DFT results

Within r2SCAN meta-GGA, orthorhombic Ag<sub>5</sub>ZnAl (Cmcm) is found to have an average Bader charge of Ag of -0.32 e, an average Bader charge of Zn of 0.32 e and an average Bader charge of Al of 1.27 e.
tetragonal Pt<sub>2</sub>AuCu (P4/mmm) was studied in DFT (PBEsol), where its lowest optical-branch frequency at the BZ center (negative for an imaginary mode) equals 102.3 cm⁻¹.
tetragonal V<sub>4</sub>CrFe (P4/mmm) (-1% biaxial strain in the (001) plane) was studied in HSE06 hybrid DFT, where its volume equals 11.9 Å³/atom.
Within r2SCAN+rVV10, triclinic (O<sub>2</sub>)PbF<sub>5</sub> (P-1) is found to have a net magnetization of 0.12 Bohr magnetons per atom.
Within r2SCAN meta-GGA, tetragonal CsGaTe<sub>2</sub> (I-42d) is found to have an enthalpy of formation of -0.85 eV atom⁻¹.
Within the study of adsorption in HSE06+D4 (starting from r2SCAN's structures), a (110)-oriented orthorhombic TiPt<sub>2</sub> surface (Immm) is found to have a ΔE_O* (HSE06+D4) of -0.21 eV.
Within r2SCAN meta-GGA, tetragonal Y<sub>2</sub>Ni<sub>3</sub>RhAs<sub>4</sub> (P-4m2) is found to have a shear elastic modulus of 44.2 GPa, an elastic modulus (E) of 120 GPa, a lateral contraction ratio ν of 0.36, a mass per unit volume of 7.69 g cm⁻³, a K of 138 GPa and a universal elastic anisotropy (A<sub>U</sub>) of 0.25.
rhombohedral K<sub>3</sub>PbIn<sub>3</sub>Br<sub>8</sub> (R-3m) was studied in HSE06 hybrid DFT, where its calculated energy gap equals 3.33 eV.
MnBe12 (I4/mmm) was studied in r2SCAN meta-GGA, where its volume-normalised absorption cross-section of a small spherical particle in water over 400–700 nm equals 12 μm²/μm³ and its volume-normalised absorption cross-section of a small spherical particle in water over 700–1350 nm equals 5.6 μm²/μm³.
orthorhombic yttrium oxycarbonate (Y<sub>2</sub>O<sub>2</sub>(CO<sub>3</sub>)) (Cmcm) (at 300 K) was studied in r2SCAN meta-GGA, where its ω at 50% κ<sub>ph</sub> accumulation equals 73 cm⁻¹ and its ω at 90% κ<sub>ph</sub> accumulation equals 196 cm⁻¹.
Within r2SCAN meta-GGA, monoclinic Sr<sub>2</sub>YbTaO<sub>6</sub> (P2<sub>1</sub>/c) (remark: the magnetic order is undecided) is found to have a largest atom-resolved magnetic moment of 0.94 μ_B and a saturation magnetization of 0.00 T.
Within optB86b-vdW, cubic CrCo<sub>2</sub>Sn (Fm-3m) (remark: doubtful: it includes the strain energy of another functional's geometry) is found to have an enthalpy of formation of 0.04 eV atom⁻¹.
Within r2SCAN with the coupling to phonons, HoScRu2B4 (Pmn21) is found to have a γ (r2SCAN) of 24.32 mJ/(mol K²).
Within r2SCAN meta-GGA, orthorhombic Ba<sub>4</sub>Cu<sub>3</sub>Mn<sub>2</sub>O<sub>4</sub>S<sub>4</sub> (Ibam) is found to have a shear elastic modulus of 47 GPa and an elastic modulus (E) of 119 GPa.
Within RPBE, matlockite-type strontium fluorochloride (P4/nmm) is found to have a C33 of 46.5 GPa, a C44 of 18.8 GPa and a C66 of 20.6 GPa. In experiments on SrClF (P4/nmm), the C33 is 76.8 GPa (ultrasonic and Brillouin scattering), the C44 is 28.7 GPa (ultrasonic and Brillouin scattering) and the C66 is 31.5 GPa (ultrasonic and Brillouin scattering).
orthorhombic Mg<sub>8</sub>NiSn<sub>2</sub> (Immm) was studied in r2SCAN meta-GGA, where its shear elastic modulus equals 23.2 GPa, its elastic modulus (E) equals 60.0 GPa, its lateral contraction ratio ν equals 0.30, its mass per unit volume equals 3.51 g cm⁻³, its K equals 48.6 GPa and its universal elastic anisotropy (A<sub>U</sub>) equals 0.38.
orthorhombic barium hydride was studied in HSE06+D3, where its volume equals 17.4 Å³/atom. In the lab, it shows a volume of 18.54 Å³/atom (diffraction).
KNbS2 (P-6m2) was studied in r2SCAN+rVV10, where its mass per unit volume equals 4.11 g cm⁻³, its ΔE vs. competing phases equals -24 meV per atom and its crystal binding energy relative to isolated atoms equals 4.89 eV atom⁻¹.
HfIr<sub>3</sub>/AlGaN<sub>2</sub>(0001) was studied in r2SCAN with HSE06 band edges (remark: this method failed its lab check), where its electron injection barrier equals 0.70 eV and its hole injection barrier equals 3.49 eV.
monoclinic BaSrLa<sub>2</sub>Se<sub>4</sub> (P2/m) was studied in r2SCAN+rVV10, where its plasma energy equals 3.69 eV, its v<sub>F</sub>,rms equals 5.92 ×10⁵ m/s, its ρ·λ equals 22.2 ×10⁻¹⁶ Ω m², its plasma frequency along the direction where it is lowest equals 3.50 eV, its max. plasma freq. equals 3.79 eV and its resistivity scaling figure of merit ρλ for the best axis equals 21.2 ×10⁻¹⁶ Ω m².
tetragonal NbV<sub>2</sub>Fe<sub>3</sub> (P4/mmm) was studied in r2SCAN with spin–orbit coupling, where its V orbital moment for magnetization along the c axis equals -0.022 μ_B, its m<sub>orb</sub>(Nb) for M ∥ a equals -0.008 μ_B and its m<sub>orb</sub>(V) for M ∥ a equals -0.024 μ_B.
Within r2SCAN meta-GGA, hexagonal BiTa<sub>7</sub>O<sub>19</sub> (P-6c2) (at 300 K) is found to have an ω at 90% κ<sub>ph</sub> accumulation of 314 cm⁻¹.
Within r2SCAN meta-GGA, Sc3Co5B2 (P4/mbm) is found to have a Sc 3d PDOS at E<sub>F</sub> (states/eV/Sc atom) of 0.26, a Co 3d PDOS at E<sub>F</sub> (states/eV/Co atom) of 0.29 and a B 2p PDOS at E<sub>F</sub> (states/eV/B atom) of 0.14.
Within r2SCAN+rVV10, CdI2-type germanium diiodide (P-3m1) is found to have a distance to the convex hull of 0.0 meV per atom, a crystal binding energy relative to isolated atoms of 2.63 eV atom⁻¹, a mass per unit volume of 5.09 g cm⁻³ and a formation energy with SOC of -0.295 eV atom⁻¹. In experiments on it, the cohesive energy is 2.31 eV per atom (heats of formation) and the formation enthalpy is -77.83 kJ/mol (powder, 298 K, solution calorimetry).